{"formula": "C15 V2Zr", "observed": "volume = 17.23 Å³/atom (diffraction)", "xc": "PBEsol", "average volume per atom [A^3/atom]": 16}
{"formula": "MnCaS2O8", "sg": "C2/m, #12", "xc": "HSE06", "average volume per atom [A^3/atom]": 13}
{"formula": "CsIBr6", "sg": "C2/m, #12", "xc": "r²SCAN+rVV10", "average volume per atom [A^3/atom]": 38}
{"formula": "MgSiO3", "sg": "R3c", "observed": "MgSiO3 (Pbca): volume = 10.39 Å³/atom (diffraction)", "xc": "r2SCAN", "average volume per atom [A^3/atom]": 8}
{"formula": "Na7Al3O8", "sg": "P-1", "observed": "volume = 12.83 Å³/atom (diffraction)", "xc": "r2SCAN", "average volume per atom [A^3/atom]": 13}
{"formula": "V5Nb", "sg": "P-3m1, #164", "case": "[0001] axis strained uniaxially by +1%", "xc": "r2SCAN", "average volume per atom [A^3/atom]": 14}
{"formula": "Sn3HfS7Se", "sg": "R3m, #160", "case": "-2.4% biaxial strain parallel to (0001)", "xc": "r2SCAN", "average volume per atom [A^3/atom]": 23}
{"formula": "Tl3Na9K", "sg": "C2/m, #12", "xc": "r2SCAN", "average volume per atom [A^3/atom]": 34}
{"formula": "NiCePH2", "sg": "P63/mmc, #194", "xc": "r2SCAN", "average volume per atom [A^3/atom]": 12}
{"formula": "Ru2Pt5Pd5", "sg": "Pmmm, #47", "case": "(1,1) superlattice", "xc": "GAM", "average volume per atom [A^3/atom]": 15}
{"formula": "AlBiF6", "sg": "R-3, #148", "case": "at 12 GPa", "xc": "r2SCAN", "average volume per atom [A^3/atom]": 11}
{"formula": "CrP2O7", "sg": "P21, #4", "xc": "r²SCAN+rVV10", "average volume per atom [A^3/atom]": 12}
{"formula": "ZnBa2Si2O7", "sg": "C2/c, #15", "observed": "volume = 14.81 Å³/atom (293 K, diffraction)", "xc": "PBEsol", "average volume per atom [A^3/atom]": 15}
{"formula": "Hf3Ni3Ge2Si", "sg": "P-62m", "case": "+1.2% biaxial strain in the (10-10) plane", "xc": "SevenNet-0 (machine-learned potential)", "average volume per atom [A^3/atom]": 15}
{"formula": "PtCo2", "sg": "Cmcm, #63", "case": "[100] axis strained uniaxially by -1.2%", "xc": "r²SCAN+rVV10", "average volume per atom [A^3/atom]": 12}
{"formula": "Cu2OSe", "sg": "Cc, #9", "xc": "PBEsol", "average volume per atom [A^3/atom]": 15}
{"formula": "Lu2Os2Si2C", "sg": "C2/m", "xc": "r2SCAN", "average volume per atom [A^3/atom]": 16}
{"formula": "Mo7B2", "sg": "Pmmm, #47", "xc": "r2SCAN", "average volume per atom [A^3/atom]": 14}
{"formula": "BiCuS2", "sg": "Pnma", "observed": "volume = 21.85 Å³/atom (diffraction)", "xc": "r²SCANh", "average volume per atom [A^3/atom]": 22}
{"formula": "CoSb2O4", "sg": "P42/mbc", "xc": "HSE06", "average volume per atom [A^3/atom]": 16}
{"formula": "InCa2", "sg": "Cmcm, #63", "case": "at 1.5 GPa", "observed": "InCa2 (Pnma) at ambient pressure: volume = 32.53 Å³/atom (diffraction)", "xc": "PBEsol", "average volume per atom [A^3/atom]": 29}
{"formula": "AuPd2Nb", "sg": "R-3m, #166", "xc": "PBEsol", "average volume per atom [A^3/atom]": 16}
{"formula": "ZrBiO4", "sg": "P-1, #2", "xc": "r2SCAN", "average volume per atom [A^3/atom]": 13}
{"formula": "Ru2Sr2Si2B", "sg": "C2/m, #12", "xc": "r2SCAN", "average volume per atom [A^3/atom]": 20}